DFT results

According to r2SCAN+rVV10, NaInI2 [R-3m] has a magnetic moment per atom of 0.00 μ_B/atom.
According to r2SCAN+rVV10, rhombohedral NbCu₃Se₃S [R3m] has a ρ of 5.31 g cm⁻³, an energy above the lowest-energy combination of other phases of -1 meV/atom and a cohesion energy of 4.40 eV/atom.
According to GGA-PBEsol, antiperovskite Ca3PbO [Pm-3m] has a volume per atom of 22.2 Å³ per atom. As measured, it has a volume of 22.77 Å³/atom (diffraction).
According to r2SCAN+rVV10, Na3SmBr6 [R-3] has a ρ of 3.75 g cm⁻³ and an energy above the lowest-energy combination of other phases of 36 meV/atom.
At the WC level, a (110) film of boron monophosphide (BP) (with a thickness of about 10 Å) shows a valence band maximum below the vacuum level of 5.57 eV.
According to GGA-PBEsol, hexagonal InTi₂C [P6₃/mmc] (under 5 GPa) has a ΔV/V_0 of -3.268 %.
At the r2SCAN+U level, trigonal MoCrF₆ [P321] shows a ρ of 4.18 g cm⁻³ and an energy above the lowest-energy combination of other phases of 59 meV/atom.
At the DFT-LDA level, C15 Zn₂Zr (under uniaxial strain of -1% in the [001] direction) shows a volume per atom of 15.5 Å³ per atom. When unstrained Zn2Zr (Fd-3m) is measured, the volume is 16.86 Å³/atom (diffraction).
According to optB88-vdW, MgZn3S4 [P-43m] has an E_mix (ref. ZnS and MgS, both F-43m) of 7.829 meV/atom.
At the HSE06 hybrid DFT level, rhombohedral Al₃AsO₆ [R-3] shows a calculated bandgap of 5.50 eV.
According to HSE06 hybrid DFT, tetragonal FeBaO₂F [P4/mmm] has a calculated bandgap of 2.90 eV.
At the GGA-PBE level, ZrSiO4 [I41/amd] (at 10 GPa) shows a calculated smallest valence-to-conduction band gap at the same k-point of 5.125 eV.
According to GGA-PBEsol, monoclinic LaCBr [C2/m] has a ρ of 5.03 g cm⁻³ and a Fermi-level density of states of 0.35 per eV per atom.
According to r2SCAN+U, orthorhombic lithium cobalt(II) phosphate (LiCoPO₄) [Pnma] has a magnetic moment per atom of 0.00 μ_B/atom. When it is measured, the saturation moment per atom is 0.5143 μB (olivine, orthorhombic, along b, pulsed-field magnetization).
At the GGA-PBEsol level, a sheet of vanadium(IV) sulfide (VS₂) shows a DOS within ~0.2 eV of E_F of 0.723 states/eV per atom, an electron spin polarization in an energy window around E_F of -0.56 % and a maximum local spin moment of 0.187 μB.
According to r2SCAN meta-GGA, InMo3Te3 [P63/m] has an E_f of -0.30 eV/atom.
According to r2SCAN meta-GGA, triclinic Zr₃Lu₄O₁₂ [P-1] has a volume per atom of 12.7 Å³ per atom.
At the HSE06 hybrid DFT level, cubic CoMgNaH₆ [F-43m] shows a calculated bandgap of 4.45 eV.
According to HSE06 hybrid DFT, tetragonal Rb₂TeI₂Cl₄ [I4/mmm] has a calculated direct gap E_g^dir of 2.66 eV.
According to GGA-PBE, rhombohedral NbNiF₆ [R-3] has a largest atom-resolved magnetic moment of 1.32 μB, a J_s of 0.10 T, a Fermi-level spin polarization magnitude of 100 % and an energy advantage of parallel spin alignment over the best alternative arrangement of 35 meV per magnetic atom.
At the GGA-PBE level, AlBAs2 [R3m] shows a calculated bandgap of 0.46 eV.
According to r2SCAN+rVV10, In4SeCl2 [Cc] has an E_f of -0.68 eV/atom.
At the r2SCAN+rVV10 level, cubic CrCs₂SiN₄ [F-43m] shows a magnetic moment per atom of 0.00 μ_B/atom.
At the HSE06+D3 level, rhombohedral Tc₂BiKO₆ [R3] shows a largest atom-resolved magnetic moment of 1.61 μB, a J_s of 0.00 T and an energy advantage of parallel spin alignment over the best alternative arrangement of -206 meV per magnetic atom.
At the GGA-PBE level, tetragonal Pd₂NpGe₂ [I4/mmm] shows an E_f of -0.46 eV/atom.
According to GGA-PBEsol, hexagonal GaZnY [P-6m2] has an electrical resistivity of a square nanowire 8 nm wide at 300 K of 43.6 uOhm cm.
At the HSE06 hybrid DFT level, Cu3BeI5 [P1] shows a calculated bandgap of 3.59 eV.
According to GGA-PBE, rhombohedral Al4C3 [R-3m] has a volume per atom of 11.7 Å³ per atom. Experimentally, Al4C3 (R-3m) has a volume of 11.42 Å³/atom (diffraction).
According to GGA-PBEsol, trigonal Cd₂HgS₃ [P3m1] has a volume per atom of 25.0 Å³ per atom.
According to r2SCAN meta-GGA, monoclinic YSiB₃O₈ [P2₁/c] has a ρ of 3.73 g cm⁻³, an energy above the lowest-energy combination of other phases of -4 meV/atom and a cohesion energy of 6.84 eV/atom.
According to r2SCAN meta-GGA, rhombohedral Bi₃Ti₃KTe [R-3m] has a ρ of 7.27 g cm⁻³, an energy above the lowest-energy combination of other phases of 38 meV/atom, a cohesion energy of 3.48 eV/atom and a Fermi-level density of states of 0.39 per eV per atom.
At the r2SCAN, averaged at 300 K level, monoclinic BiLaOS₂ shows a mean hole effective mass m_h* of 0.34 m0.